Calculated properties

La3N6Ta2 in I4/mmm, #139 / DFT-r2SCAN / G-modulus: 90 GPa / tensile modulus: 230 GPa
CsLiAu2 in Pmmn / DFT-r2SCAN / theoretical density: 6.85 g/cm³ / decomposition energy (negative if stable): 197 meV per atom / cohesive energy of the solid: 2.53 eV per atom
hematite (Fe2O3), transition: Néel / r2SCAN+U fit to orders / MFA antiferromagnetic transition temperature T_N by energy-mapping analysis: 1023 K / Weiss temperature θ from a fit to spin-configuration energies: -1040 K / spin-wave bandwidth (total-energy mapping method): 110 meV / magnon velocity from energy mapping: 33.3 km/s [lab value: Curie-Weiss temperature = -2000 K (hematite)]
wurtzite CSi, (0001) biaxial strain, ε = +3% / DFT-PBEsol / frequency of the lowest Γ-point optical mode (negative values denote imaginary frequencies): 254.0 cm-1 / average high-frequency dielectric constant: 7.252 / zero-frequency electronic refractive index (directional average): 2.693 / Δn (n_e − n_o): 0.021 [lab value: unstrained CSi (2H, P63mc): refractive index = 2.6686 (at 500 nm); unstrained CSi (P63mc): electronic permittivity = 6.84 (along c, long-wavelength limit of Cauchy fit to measured indices); unstrained CSi (phase not stated): size of the birefringence = 0.043 (single crystal, at 589 nm)]